First-principles data

| formula | symmetry | theory | result | measured |
|---|---|---|---|---|
| orthorhombic Au<sub>4</sub>ICl<sub>3</sub> | No. 35 | hybrid DFT (HSE06) | theoretical minimum direct energy gap 2.52 eV; theoretical energy gap including spin-orbit interaction 2.45 eV; theoretical min. direct gap (incl. SOC) 2.45 eV | - |
| orthorhombic Eu<sub>2</sub>PdH<sub>4</sub> | No. 62 | hybrid DFT (HSE06) | theoretical minimum direct energy gap 1.86 eV | - |
| monoclinic BaTe<sub>4</sub>O<sub>9</sub> | No. 15 | HSE06+D3 | theoretical minimum direct energy gap 4.42 eV | - |
| rhombohedral AgBiP<sub>2</sub>Se<sub>6</sub> | No. 148 | BEEF-vdW | theoretical minimum direct energy gap 1.52 eV | smallest direct gap 1.67 eV (at 20 K, by thermoreflectance, on a thin flake) |
| LuMoO4 | P-1 | r2SCAN0 | theoretical minimum direct energy gap 3.04 eV; theoretical density 7.47 g cm⁻³; decomposition energy ΔE<sub>d</sub> (compound minus competing phases) 107 meV atom⁻¹ | - |
| monoclinic CaIn<sub>2</sub>F<sub>8</sub> | No. 12 | hybrid DFT (HSE06) | theoretical minimum direct energy gap 6.91 eV; theoretical energy gap including spin-orbit interaction 6.90 eV | - |
| tetragonal BaLaBiCuO<sub>5</sub> | No. 99 | hybrid DFT (HSE06) | theoretical minimum direct energy gap 1.56 eV; theoretical energy gap including spin-orbit interaction 1.55 eV | - |
| monoclinic Sr<sub>3</sub>SnO<sub>4</sub> | No. 8 | DFT (r2SCAN) | theoretical minimum direct energy gap 2.92 eV | - |